Computed values

crystal  symmetry  case  experiment  functional  remark  result
TlFeF6  R-3  -  -  HSE06  -  largest atomic moment 4.13 μB; magnetisation 0.00 T; lead of parallel spins over the best other order -10 meV per magnetic atom
Rb4CuAlTe4  I222  -  -  r²SCAN+rVV10  -  density 4.17 g/cm³; energy above competing phases 15 meV/atom; cohesive energy 3.10 eV/atom
tris(methylthio)borane at 250 °C  -  -  -  Ours   (PBE-D3)  -  reaction energy on oxide -0.35 eV; log10 of the selectivity for oxide -1.34
Heusler MgPd2In(110) slab  -  -  -  r²SCAN  -  surface energy 1.11 J/m²
TcCl2F2  I-42m  -  -  HSE06  -  computed least direct gap 2.86 eV
CaIrO3  Cmcm  neutral O vacancy (4-fold site), 30-atom cell  -  PBE  -  largest shift of a host atom 0.136 Å
AgTiO(AsO4)  Pna21  -  -  r²SCAN  -  density 4.69 g/cm³; energy above competing phases 11 meV/atom; cohesive energy 4.95 eV/atom
zinc germanium nitride  R-3m  +2.4% biaxial strain in the (0001) plane, other dimensions held  -  PBEsol  -  electron effective mass 0.58 electron masses
zinc(II) selenide  -  at 1 GPa  ZnSe (F-43m) at ambient pressure: volume = 22.76 Å³/atom (diffraction)  PBEsol  -  volume 22.0 Å³ per atom
HfMnIr2  Fm-3m  double counting: fixed, kelvin: 600  -  PBEsol+DMFT at 600 K with a fixed double counting  -  magnetic ions' share of the states at the poorer edge of the gap by DMFT, taken as 0 if there is no gap or a wide band sets it 0.0 %
MgZnSe2  P3m1  -  -  PBEsol  -  electron effective mass 0.13 electron masses
K3OI  Pm-3m  -  -  GW (G0W0@PBEsol)  -  computed band gap 2.32 eV
LaCuZnAs2  P3m1  -  -  r²SCAN+rVV10  -  density 6.64 g/cm³; energy above competing phases 7 meV/atom; cohesive energy 4.08 eV/atom
vanadium tetrafluoride  P21/c  two-dimensional (2D) nanosheet, 1 layer  -  PBE+D3(BJ)  -  cleavage energy 0.17 J/m²
InSc2N3  P3m1  -  -  HSE06  -  computed band gap 2.73 eV
potassium phosphide  Fm-3m  -  -  HSE06@PBE  -  computed smallest direct gap 1.751 eV
potassium auride oxide  Pm-3m  -0.5% biaxial strain in the (001) plane  -  PBEsol+D3  -  energy relative to the unstrained cell 0.232 meV/atom; mean in-plane stress, positive in tension -0.280 GPa
RaBiCuS3  Cmcm  -  -  r²SCAN  -  volume 25.0 Å³ per atom
BaRu2P2  I4/mmm  -  -  r²SCAN+rVV10  -  density 6.79 g/cm³; cohesive energy 5.62 eV/atom; states at Fermi level 0.32 per eV per atom
ZnO grown in a hydrogen ambient (10^0 bar, 1000 °C, anion share 0.8) with Na at a doping level of 10^15.3 cm⁻³ and given a post-growth anneal at 900 °C  -  -  -  Ours   (r²SCAN)  hydrogen from H2 or its compound with the anion, whichever gives it the lower chemical potential  Fermi level at 300 K 0.280 eV; acceptor level 0.234 eV; log10 of the solubility per cm³ 19.99
Ag2SrSiTe4  I222  -  -  r²SCAN  -  magnetic moment 0.00 μB per atom
KCuS  Pnma  -  -  r²SCAN+rVV10  -  density 2.61 g/cm³; energy above competing phases 24 meV/atom; cohesive energy 3.54 eV/atom
CrOI  Pmmn  -  -  PBE  -  largest atomic moment 2.38 μB; magnetisation 0.00 T; lead of parallel spins over the best other order -18 meV per magnetic atom
K4H3I  Pm-3m  -  -  LDA  -  hole mass (harmonic mean over directions) 4.050 m_e; shear modulus (Hill average) 9.24 GPa; Young's modulus (Hill average) 23.22 GPa; highest zone-centre vibration of the computed cell 444.6 cm⁻¹; Poisson's ratio (Hill average) 0.256; longitudinal speed of sound in a polycrystal 3.751 km/s
Li2TaB4H2  P6/mmm  -  -  r²SCAN  -  density 5.38 g/cm³; cohesive energy 4.80 eV/atom; states at Fermi level 0.06 per eV per atom
Ti2CTe2  P-3m1  -  -  r²SCAN+rVV10  -  computed band gap 0.00 eV
3R-calcium disilicide  R-3m  -1.2% uniaxial strain along [1-100]  -  PET-OMat-S (machine-learned potential)  -  energy relative to the unstrained cell 1.049 meV/atom; uniaxial stress, positive in tension -1.311 GPa
BaSn  Pm-3m  -  -  r²SCAN  -  share of sunlight that a flat surface absorbs 37 %; plasmonic quality −ε1/ε2 at 532 nm 0.42; reflectance at 532 nm 46 %; transmittance of daylight through a film 10 nm thick 51 %; contrast of the reflectance between polarisations at 532 nm 0 points
ordered K0.25Na0.75S  Pmm2  -  -  r²SCAN  -  density 1.99 g/cm³; energy above competing phases 30 meV/atom; cohesive energy 3.00 eV/atom
platinum  -  -  bulk modulus = 278 GPa  vdW-DF2  -  bulk modulus 169 GPa
Rb3NbO8  I-42m  -  -  LDA  -  electron effective mass 1.80 electron masses
SrTiTa2S6  P-31m  -  -  r²SCAN, from the optical spectrum  -  plasma energy of the free electrons 3.54 eV